Simulation summary

With DFT (r2SCAN), we obtain for Li3PaPu2Se6 (C2/m) a μ_Pa of 1.08 Bohr magnetons and a μ_Pu of 5.08 Bohr magnetons.
Calculations on Zr2Cr3Si (Cmcm, #63) with DFT (r2SCAN) yield a μ_Zr of -0.23 Bohr magnetons.
With DFT (r2SCAN), we obtain for CrPt4Cu3 (I4/mmm, #139) a μ_Cr of 2.93 Bohr magnetons.
With DFT (r2SCAN), we obtain for Fr2RbGdF6 (Fm-3m, #225) a μ_Gd of 6.83 Bohr magnetons.
Calculations on CuMnCr2O6 (R3, #146) with r2SCAN+U yield a μ_Cu of -0.64 Bohr magnetons and a μ_Mn of 2.83 Bohr magnetons.
Calculations on Li3U3VSe8 (R-3m, #166) with DFT (r2SCAN) yield a μ_U of 2.31 Bohr magnetons and a μ_V of 2.36 Bohr magnetons.
With r2SCAN+U, we obtain for VWO4 (Pna21, #33) a μ_V of 1.52 Bohr magnetons and a μ_W of 0.50 Bohr magnetons.
Calculations on Co2Ni3Pt4 (C2/m, #12) with DFT (r2SCAN) yield a μ_Co of 2.16 Bohr magnetons.
With DFT (r2SCAN), we obtain for PuCoSb (F-43m) a μ_Pu of 4.67 Bohr magnetons, a μ_Co of -1.30 Bohr magnetons and a μ_Sb of -0.10 Bohr magnetons.
Calculations on Cs5PtAs2 (P63/mmc, #194) with r2SCAN+rVV10 yield a μ_Pt of 0.28 Bohr magnetons and a μ_As of 0.11 Bohr magnetons.
Calculations on Ca3MoN3 (P63/m, #176) with DFT (r2SCAN) yield a μ_Ca of 0.04 Bohr magnetons and a μ_Mo of 0.10 Bohr magnetons.
With DFT (r2SCAN), we obtain for Pd3PtCu (P21/m) a μ_Pt of 0.41 Bohr magnetons and a μ_Cu of 0.05 Bohr magnetons.
With DFT (r2SCAN), we obtain for CuMnSnS4 (Imma) a μ_Cu of -0.08 Bohr magnetons and a μ_Mn of 3.89 Bohr magnetons.
With DFT (r2SCAN), we obtain for MnFeSb (Pnma, #62) a μ_Sb of -0.06 Bohr magnetons.
Calculations on Li4RhO4 (P-1) with DFT (r2SCAN) yield a μ_Rh of 0.55 Bohr magnetons.
With r2SCAN+rVV10, we obtain for CeYH2I4 (P-6m2, #187) a μ_Ce of 0.93 Bohr magnetons.
Calculations on RbLi2PuCl6 (R-3, #148) with r2SCAN+rVV10 yield a μ_Pu of 4.70 Bohr magnetons.
Calculations on C36H34N2NiO6 (P-1, #2) with r2SCAN+rVV10 yield a μ_Ni of 1.64 Bohr magnetons.
Calculations on CsCdZnF6 (Imma, #74) with DFT (r2SCAN) yield a μ_Cd of 0.07 Bohr magnetons and a μ_Zn of 0.25 Bohr magnetons.
With r2SCAN+U+rVV10, we obtain for ZnMn3O7·3H2O (R-3) a μ_Mn of 2.61 Bohr magnetons.
With r2SCAN+U+rVV10, we obtain for K2TlCrCl8 (P2/m, #10) a μ_Cr of 2.71 Bohr magnetons.
With r2SCAN+U+rVV10, we obtain for Fe(SO4)2 (C2/m) a μ_Fe of 4.04 Bohr magnetons.
With r2SCAN+rVV10, we obtain for K3Pu2ZrS6 (C2/m, #12) a μ_Pu of 4.88 Bohr magnetons and a μ_Zr of 0.24 Bohr magnetons.
With DFT (r2SCAN), we obtain for Sr2Ca6Ni (Fm-3m, #225) a μ_Sr of 0.09 Bohr magnetons and a μ_Ni of 0.13 Bohr magnetons.
With r2SCAN+U, we obtain for Tl2U3MoO12 (C2/m, #12) a μ_Mo of 1.04 Bohr magnetons.
Calculations on Cs2KFeF6 double perovskite with r2SCAN+U yield a μ_Fe of 4.10 Bohr magnetons and a μ_F of 0.09 Bohr magnetons.
Calculations on CuAu-type NiPt with DFT (r2SCAN) yield a μ_Ni of 0.97 Bohr magnetons and a μ_Pt of 0.40 Bohr magnetons. Experimentally, Ni0.5Pt0.5 (alloy, Fm-3m) has an ordered moment of 0.28 μB (for Ni, magnetic diffuse neutron scattering) and an ordered moment of 0.17 μB (for Pt, magnetic diffuse neutron scattering).
Calculations on VFe4Pt (F-43m, #216) with DFT (r2SCAN) yield a μ_V of -2.28 Bohr magnetons, a μ_Fe of 2.71 Bohr magnetons and a μ_Pt of 0.30 Bohr magnetons.
Calculations on Ag5Mn2Cl12 (C2/m, #12) with r2SCAN+U yield a μ_Mn of 4.41 Bohr magnetons.
With DFT (r2SCAN), we obtain for ScTiFe4 (F-43m, #216) a μ_Sc of -0.58 Bohr magnetons, a μ_Ti of -1.40 Bohr magnetons and a μ_Fe of 2.55 Bohr magnetons.
With DFT (r2SCAN), we obtain for Eu6NbO12 (R-3, #148) a μ_Eu of 5.89 Bohr magnetons.
With DFT (r2SCAN), we obtain for TaMn2Pt (P4/mmm, #123) a μ_Ta of -0.90 Bohr magnetons, a μ_Mn of 3.12 Bohr magnetons and a μ_Pt of 0.09 Bohr magnetons.